Simulation summary

crystal	symmetry	experimental value	method	mean atomic volume [Å³/atom]
WAlN$_2$	P3m1	-	DFT (PBEsol)	11.0
BaAuSi	P2$_1$3	-	DFT (PBEsol)	25.6
Sn$_2$N$_2$S	P6$_3$/mmc	-	PET-OMAD-S (machine-learned potential)	14.9
δ-TiN	-	volume 9.49 Å³/atom (diffraction)	r2SCAN meta-GGA	9.5